DFT results

1. wurtzite-derived Zn₃MoN₄: r2SCANh volume per atom 12.1 Å³ per atom; vs measured: volume = 12.33 Å³/atom (295 K, diffraction)
2. C4H8CuN2O4 in P21/c: r2SCAN+rVV10 hole effective density of states (Nv) at room temperature 3.1e+20 per cm³, valence-band separation Ev1 − Ev2 within the VBM spin channel 0.01 eV, absolute VBM↑–VBM↓ separation 0.08 eV
3. Cu₃Fe₄CmO₁₂ in Im3̄: r2SCAN+U Vzz at the Cm site 0.00 ×10²¹ V/m², principal EFG component Vzz at the O site 8.21 ×10²¹ V/m², EFG asymmetry parameter η at the O site 0.99, magnitude of CQ(O) 5.08 MHz, highest-frequency O NQR line 1.35 MHz
4. BaEu₂PtO₅ in P4̄b2: r²SCAN reflectance at a wavelength of 450 nm 14 %, reflectance at a wavelength of 550 nm 14 %, reflectance at a wavelength of 633 nm 14 %, reflectance at a wavelength of 650 nm 13 %
5. melilite-type Ba₂MgGe₂O₇: r²SCAN max. longitudinal piezo coefficient e 0.08 C/m2, max. longitudinal piezo coefficient d 1.2 pC/N, largest shear piezoelectric strain coefficient 4.1 pC/N, absolute value of the hydrostatic piezoelectric charge coefficient 0.0 pC/N, maximum longitudinal piezoelectric voltage coefficient g33* 15.3 mV m/N, maximum k_t² 0.1 %
6. beta-BaB₄O₇: HSE06 calculated minimum direct energy gap 8.54 eV, calculated electronic band gap Eg with SOC included 8.40 eV
7. Pd₃ZnB in Cc: r²SCAN Re εr at 633 nm wavelength -0.72, ε2 at 633 nm 15
8. YCdInO₄ in R3m: SCAN0 calculated min. direct gap 3.373 eV